Li2Ba2ZrS5 (No. 12) (+1% isotropic strain within the (001) plane) was studied in evGW0@r2SCAN, where its calculated Eg equals 2.49 eV. Experimentally, unstrained BaGa2B2O7 (Cmcm) has a volume of 12.36 Å³/atom (diffraction). BaGa2B2O7 (No. 63) (-3% isotropic strain within the (001) plane) was studied in r²SCAN, where its volume per atom equals 12.0 Å^3/atom. A W atom occupying a Si site in a-O66.67Si33.33 was studied in HSE (remark: this method missed its lab check; a learned potential made the glass; HSE06 spreads holes too much in silica; often inside a band), where its standard deviation of the vertical 0 → -1 trap level above the valence band edge, taken over sites equals 0.32 eV. CaPdF6 (No. 148) was studied in HSE, where its calculated Eg equals 4.51 eV. Within r²SCAN, HfIr6Si4 (No. 187) is found to have an interband imaginary permittivity ε″ at 0.5 eV of 35, an interband imaginary permittivity ε″ at 0.75 eV of 34, an interband imaginary permittivity ε″ at 1 eV of 22, an interband imaginary permittivity ε″ at 1.25 eV of 15, an interband imaginary permittivity ε″ at 1.5 eV of 15 and an interband imaginary permittivity ε″ at 2 eV of 22. Within r²SCAN, AgBS2 (No. 4) is found to have an electronic part of the relative permittivity (εel) of 6.06, an ionic contribution to the dielectric constant of 2.22, an optical index n of 2.46, a birefringence magnitude of 0.385, a sub-gap reflectivity R of 0.178 and an optical polarizability of 11.5 Å³ per formula unit. K2Ni2TeO6 (No. 12) was studied in r2SCAN+U shifted to the HSE06 gap, where its refractive index at 589 nm normal to the ab plane equals 1.77, its RI at 589 nm (along a) equals 1.87 and its b-axis refractive index at 589 nm equals 1.88. Within r²SCAN, the (031) surface plane of Nb3C (No. 59) is found to have a surface energy σ of 2.52 J m⁻². Within r²SCAN, Ba3Ir2O9 (No. 167) is found to have a Néel point of 138 K, a molecular-field ordering temperature of 295 K, a Weiss temperature θW of -304 K, a spin wave (SW) bandwidth WSW of 57 meV, a maximum magnon velocity of 28 km/s and a minimum spin-wave velocity of 13 km/s. Within r2SCANh, layered perovskite strontium pyroniobate (No. 36) is found to have an E_form of -3.21 eV per atom. Within r²SCAN, Y2Zn5Ga3 (Ibam) is found to have a reflectance at 450 nm of 53 %, a reflectance at 550 nm of 53 %, a reflectance at 633 nm of 53 % and a reflectance at 650 nm of 54 %. LiRuO3 (No. 11) was studied in mBEEF (remark: doubtful: it includes the strain energy of another functional's geometry), where its E_form equals -1.44 eV per atom. Within MACE-MPA-0 (machine-learned potential), Ta3Ni (No. 65) (under 8 GPa pressure) is found to have a volume per atom of 15.7 Å^3/atom. Within r²SCAN, La2PdPt4Ge3 (No. 115) is found to have an interband imaginary permittivity ε″ at 3 eV of 9.8 and an interband imaginary permittivity ε″ at 5 eV of 8.1. Li7Ge2 (No. 65) was studied in HSE06 with spin–orbit coupling, where its 300 K intrinsic carrier concentration equals 1.4e+21 cm^-3, its 600 K intrinsic carrier concentration equals 1.4e+21 cm^-3 and its 900 K intrinsic carrier concentration equals 1.4e+21 cm^-3. Within GGA-PBEsol, Ir3Au (No. 139) is found to have a calculated Eg of 0.00 eV.